DFT results

With HSE06, we obtain for ordoñezite (O6Sb2Zn) (with r2SCAN cell and atomic positions) a theoretical band gap of 2.8 eV. In the lab, O6Sb2Zn (P42/mnm) shows a band gap of 3.31 eV (single crystal, 295 K, UV-vis absorption edge).